Computed values

[r²SCAN] As3NdNi4 (P4/mmm): volume = 15 Å³ per atom
[PET-OMAD-S (machine-learned potential)] Ag3Li3Sn2 (Pmm2), (001) plane strained biaxially by -2%: volume = 17 Å³ per atom
[GGA-PBE] CsSnF3 (P213): volume = 28 Å³ per atom [experiment: CsSnF3 (P21/c): volume = 22.72 Å³/atom (296 K, diffraction)]
[DFT-LDA] CoGe2Ni (P4/mmm): volume = 12 Å³ per atom
[GGA-PBE] beta-ClNZr: volume = 20 Å³ per atom [experiment: volume = 17.29 Å³/atom (diffraction)]
[r²SCAN+rVV10] F7K3 (C2/m): volume = 15 Å³ per atom
[r²SCAN] gamma-AlNaO2: volume = 12 Å³ per atom
[r²SCAN] NdSbTe3Y (Pmm2): volume = 30 Å³ per atom
[r²SCAN+rVV10] C4F2O2Tl (P-1): volume = 13 Å³ per atom [experiment: volume = 13.59 Å³/atom (293 K, diffraction)]
[RPBE] δ′-NNb, external pressure of 4 GPa: volume = 11 Å³ per atom [experiment: NNb (P63/mmc) at ambient pressure: volume = 10.55 Å³/atom (diffraction)]
[r²SCAN] CsCl-type RuTi: volume = 14 Å³ per atom [experiment: volume = 14.47 Å³/atom (diffraction)]
[r²SCAN] B4NbV (Immm): volume = 9 Å³ per atom
[r²SCAN+rVV10] Cu2SeTe (P21): volume = 21 Å³ per atom
[GGA-PBEsol] BaCdSbP (P4/nmm): volume = 27 Å³ per atom
[r²SCAN] RePd7 (Fm-3m): volume = 15 Å³ per atom
[GGA-PBE] FeMnNi4Pt2 (P-4m2): volume = 13 Å³ per atom
[r²SCAN] CdCl2SSn (Cmcm): volume = 26 Å³ per atom
[GGA-PBEsol] c-BN, (001) plane strained biaxially by -3%: volume = 6 Å³ per atom [experiment: unstrained BN (F-43m): volume = 5.91 Å³/atom (diffraction)]
[r²SCAN] InCl (P4/nmm): volume = 30 Å³ per atom [experiment: InCl (P213): volume = 29.56 Å³/atom (diffraction)]
[r²SCAN] MoO4Sc (C2/m): volume = 11 Å³ per atom
[HSE] Li2S (P63/mmc): volume = 14 Å³ per atom [experiment: Li2S (Fm-3m): volume = 15.62 Å³/atom (diffraction)]
[r²SCAN+rVV10] TlPbCuO2 (P-1): volume = 19 Å³ per atom
[r²SCAN] CuMn6NiO12 (P1): volume = 10 Å³ per atom
[GGA-PBEsol] rock-salt SeSr (Fm-3m): volume = 30 Å³ per atom [experiment: volume = 30.23 Å³/atom (diffraction)]
[r²SCAN] Ge2Mn2Rh3Ru (P4/nmm): volume = 14 Å³ per atom
[r²SCAN] Cs2F2O4Os (R3): volume = 24 Å³ per atom
[HSE] CuRb2Sb (Cmcm): volume = 37 Å³ per atom
[GGA-PBEsol] HgMg3STe3 (Pmm2): volume = 31 Å³ per atom
[r²SCAN] Fe3Mo2O11Tl2 (C2): volume = 18 Å³ per atom
[r²SCAN+rVV10] KH3Cl4 (R3m): volume = 24 Å³ per atom
[HSE] Br6Cs2CuLa (Fm-3m): volume = 36 Å³ per atom
[PET-OMat-S (machine-learned potential)] CuPt-ordered InGaP2 (R3m): volume = 24 Å³ per atom